Calculated properties

We ran r²SCAN on ZrGe (Pnma) and found that its ħω_p,a is 2.3 eV, its plasma frequency along the b axis is 2.3 eV and its c-axis plasma frequency is 2.5 eV.
When Ni₄La₃Si₄ (Immm, orthorhombic) is calculated with r²SCAN, the plasma frequency is 3.3 eV, the v_F,rms is 0.32 ×10⁶ m/s, the D(E_F) including both spins is 0.73 per eV per atom, the EPC constant λ is 0.61, the electron-phonon coupling parameter for transport is 0.65 and the energy below which phonons contribute 50% of the transport coupling constant λ_tr is 13 meV.
In experiments on NiSi2 (Fm-3m), the plasma energy is 4.6 eV (Drude fit to optical constants). When CaF2-type nickel disilicide is calculated with r²SCAN, the plasma frequency is 5.4 eV, the v_F,rms is 0.73 ×10⁶ m/s, the D(E_F) including both spins is 0.27 per eV per atom, the EPC constant λ is 0.27, the electron-phonon coupling parameter for transport is 0.31 and the energy below which phonons contribute 50% of the transport coupling constant λ_tr is 20 meV.
When PdMgY (P6̄2m, hexagonal) is calculated with r²SCAN, the plasma frequency is 3.3 eV, the v_F,rms is 0.31 ×10⁶ m/s, the D(E_F) including both spins is 0.94 per eV per atom, the EPC constant λ is 0.66, the electron-phonon coupling parameter for transport is 0.62 and the energy below which phonons contribute 50% of the transport coupling constant λ_tr is 12 meV.